crystal, symmetry, case, lab value, functional, remark, result
ThTi2O6, C2/m, -, -, DD-r2SCANH with spin-orbit coupling, -, theoretical band gap 5.23 eV
Li4MnOF4, I4/mmm, -, -, r2SCAN+U, -, largest atomic moment 4.12 μB; magnetisation 0.00 T; lead of parallel spins over the best other order -64 meV per magnetic atom
Mn3TeS2, Cmcm, -, -, a study of an altermagnet's splitting in HSE06 (with r2SCAN's k-mesh correction), from a coarse k-mesh, mean altermagnetic splitting in HSE06 0.253 eV
LiNiPd2, I4/mmm, -, -, r²SCAN, -, magnetic moment 0.34 μB/atom
Tl2O, R-3m, -, -, r2SCAN+rVV10, -, volume 22.6 Å³/atom
3R-WS2, R3m, -, volume = 17.74 Å³/atom (diffraction), r2SCAN+rVV10, -, volume 18.1 Å³/atom
BaZnAsF, P4/nmm, -, -, r²SCAN, -, density 5.75 g/cm³; energy above competing phases -25 meV/atom; cohesive energy 3.93 eV/atom
Cs2VI6, I4/mmm, -, -, r2SCAN+rVV10, -, largest atomic moment 1.31 μB; magnetisation 0.03 T; lead of parallel spins over the best other order 7 meV per magnetic atom
monoclinic NaSbS2, C2/c, -, "band gap = 1.73 eV (monoclinic, powder, 300 K, UV-Vis diffuse reflectance)", HSE, -, theoretical band gap 1.39 eV
NbVO5, Cm, under 12 GPa, -, GGA-PBEsol, -, hole mass (harmonic mean over directions) 1.809 m_e
CaLa2Te4, R-3m, -, -, GGA-PBE, -, formation energy -1.53 eV/atom
BaFe2SeS3, Cm, -, -, r2SCAN linear response, -, magnon bandwidth by linear response 252 meV; Curie-Weiss temperature by linear response -2378 K; magnon speed by linear response 108.6 km/s; mean-field Néel temperature by linear response 2086 K